Pd9PtGa2 [P4/mmm, tetragonal] was studied in r²SCAN, where its distance to the convex hull equals 32 meV atom⁻¹, its energy of cohesion equals 4.34 eV atom⁻¹, its electronic DOS g(EF) equals 0.90 per eV per atom, its bare Sommerfeld coefficient equals 25.4 mJ/(mol K²), its mass density equals 12.13 g/cm3 and its DFT+SOC formation energy equals -0.320 eV atom⁻¹.
SrAg(SO4)2 [P-1, triclinic] was studied in r²SCAN, where its isochoric molar heat capacity at 50 K equals 54 J/(mol K), its isochoric molar heat capacity at 100 K equals 108 J/(mol K), its isochoric molar heat capacity at 200 K equals 166 J/(mol K), its isochoric molar heat capacity at 298 K equals 202 J/(mol K), its isochoric molar heat capacity at 600 K equals 260 J/(mol K) and its isochoric molar heat capacity at 1000 K equals 283 J/(mol K).
a-W50Ir40Ta10 was studied in r²SCAN (remark: a learned potential made the glass), where its electronic DOS g(EF) equals 0.66 per eV per atom and its bare Sommerfeld coefficient equals 1.9 ×10⁻⁴ k_B/K per atom.
Within GGA-PBEsol, rock-salt indium nitride (InN) [Fm-3m, cubic] is found to have an orientation-averaged linear thermal expansion coefficient αL(300 K) of 11.27 ppm/K, an average Grüneisen parameter at 300 K of 2.154, a heat capacity Cp at 300 K of 43.46 J/(mol K) and a standard entropy at 298.15 K of 48.20 J/(mol K). In the lab, InN (P63mc) shows a heat capacity of 41.7 J/(mol K) (298 K). In the lab, InN (hexagonal, P63mc) shows a standard entropy of 43.5 J/(mol K) (298 K). In the lab, InN (wurtzite, P63mc) shows a linear thermal expansion coefficient of 3.8 10⁻⁶/K (298 K).
Within r²SCAN, inverse spinel zinc orthostannate (Zn2SnO4) [Imma, orthorhombic] is found to have a mean atomic volume Vat (T = 300 K) of 11.71 Å³/atom, a density ρ at T = 300 K of 6.35 g/cm3, a static-lattice bulk modulus of 162 GPa, an inverse compressibility at 0 K of 158 GPa, an inverse compressibility at 300 K of 156 GPa and an isobaric heat capacity at 300 K of 139.3 J/(mol K). In the lab, Zn2SnO4 (inverse cubic spinel, Fd-3m) shows a bulk modulus of 150 GPa (300 K, high-pressure synchrotron powder XRD). In the lab, Zn2SnO4 (spinel, Fd-3m) shows a density of 6.393 g/cm³ (X-ray density).
Ti4N [C2/m, monoclinic] (double counting: fixed, bands: pbesol, kelvin: 600) was studied in PBEsol+DMFT at 600 K with a fixed double counting, where its proportion of states on the magnetic ions at the poorer edge of the DMFT band gap, defined as 0 if the gap is absent or set by a broad band equals 0.00 % and its electronic heat capacity coefficient by DMFT equals 7.60 mJ/(mol K²).
Within r²SCAN, Mg3FePd12 [P4/mmm, tetragonal] is found to have a distance to the convex hull of 11 meV atom⁻¹, an energy of cohesion of 4.07 eV atom⁻¹, an electronic DOS g(EF) of 0.93 per eV per atom, a bare Sommerfeld coefficient of 35.0 mJ/(mol K²) and a mass density of 9.74 g/cm3.
Within r²SCAN+rVV10, Ca2Al2Se5 [P-3m1, trigonal] is found to have a phonon contribution to the entropy (T = 50 K) of 32.4 J/(mol K), a phonon contribution to the entropy (T = 100 K) of 100.8 J/(mol K), a phonon contribution to the entropy (T = 200 K) of 215.1 J/(mol K), a phonon contribution to the entropy (T = 298 K) of 294.3 J/(mol K), a phonon contribution to the entropy (T = 600 K) of 444.6 J/(mol K) and a phonon contribution to the entropy (T = 1000 K) of 558.0 J/(mol K).